At the r2SCAN level, zinc-blende BeSe (F-43m) shows an electronic dielectric permittivity εel (r2SCAN meta-GGA) of 5.57. Experimentally, it has an electronic permittivity of 6.1.
According to r2SCAN, W3Mo (P2/m) has a bare Drude plasma energy of 7.57 eV, an unscreened plasma energy (minimum over polarisation directions) of 7.48 eV, a ħω of the lowest plasmon of 10.59 eV, a solar absorptance at zero transmittance of 37 %, a daylight transmission at 10 nm thickness of 16 % and a bandwidth of hyperbolic dispersion of 0.00 eV.
According to r²SCAN+rVV10, P4/nmm CaHBr(001) on Fm-3m ScN(100) has a separation work of 0.29 J/m², a shortest nearest-neighbor distance across the interface of 3.15 Å and an interfacial dipole shift of 0.03 eV.
According to PBEsol, NiMnBaSbAs (C2221) has a density ρ of 6.819 g cm⁻³, a mean NN distance of 2.618 Å, an a of 6.188 Å, a unit-cell parameter b of 12.01 Å, a unit-cell edge length c of 5.868 Å and a mean bond length at the As site for 4-fold coordination of 2.379 Å.
According to r²SCAN+rVV10, CaSnI4 (P2/m) has an in-plane me* of 0.38 mₑ, an electron effective mass mn* (density of states) of 1.2 mₑ, an effective conduction band density of states (300 K) of 3.2e+19 cm⁻³, an energy difference between the first and second conduction bands of 0.45 eV, a hole effective mass mp* of 1.2 mₑ and an in-plane hole effective mass of 0.95 mₑ.
At the r²SCAN+rVV10 level, C14H34CuN4O18S2 (P-1) shows an electron effective mass mn* (density of states) of 15 mₑ, an effective conduction band density of states (300 K) of 1.5e+21 cm⁻³, a gap to the next-higher conduction band in the same spin channel of 1.75 eV, an energy of the opposite-spin conduction band minimum above the CBM of 1.75 eV, a m*_DOS,h of 12 mₑ and a 300 K effective density of valence-band states NV of 1e+21 cm⁻³.
At the r²SCAN + spin-orbit coupling level, n-type conduction in CuPt-ordered InAs0.5P0.5 (remark: The undoped crystal's own electrons and holes change the coefficient by 10 μV/K or more up to 10¹⁸ per cm³ at 900 K, and the second set's often at heavier doping and lower temperature too. Those values hang on the gap, and on giving electrons and holes the same relaxation time. r2SCAN usually makes a gap too narrow. HSE06 gives these bands a gap of 0.74 eV) shows a thermoelectric power (TEP) at 300 K with doping of 1e+18 per cubic centimetre of -126 μV K⁻¹ and a thermoelectric power (TEP) at 300 K with doping of 1e+19 per cubic centimetre of -41 μV K⁻¹.
At the r2SCAN level, V4AlSe8 (F-43m) shows a nearest-neighbour Al–Se distance of 2.40 Å and a nearest-neighbour V–Se distance of 2.42 Å.
At the r²SCAN with HSE06's shift level, amorphous (HfO2)0.352(ZrO2)0.297(SrO)0.253(Al2O3)0.099 (remark: a learned potential made the glass) shows a calculated Tauc optical gap of 5.355 eV and an optical constant n at 633 nm of 1.948.
According to HSE06, O on F's site next to a vacancy of Ca in CaF2 (Fm-3m) (remark: O_F–v_Ca can rearrange into a lower defect) has a defect magnetic moment μ in the q = +2 state of 1 Bohr magnetons and a defect magnetic moment μ in the q = -2 state of 1 Bohr magnetons.
At the r²SCAN+rVV10 with HSE06 band edges level, α-Tl(0001) on top of rhombohedral In5Cl9(10-11) (remark: this method failed a lab check: a barrier's change between two metals on one substrate) shows a barrier height ΦBn of 0.364 eV and a barrier height ΦBp of 3.32 eV.
According to r²SCAN + spin-orbit coupling, ordered BaTe0.75Se0.25 (Cmmm) has an intrinsic carrier concentration ni at T = 900 K of 1.8e+15 cm⁻³.